DFT results

Formula & Symmetry & Functional & Result & measured \\
\hline
CrSi2 & P6422 & DFT (PBEsol) & volume 11.6 Å³/atom & volume 12.02 Å³/atom (diffraction) \\
MgIrB & P-6m2, no. 187 & DFT (r2SCAN) & colour CIELAB (L*) 72; colour CIELAB (a*) 11; colour CIELAB (b*) -8; colour CIELAB (C*) 14 & - \\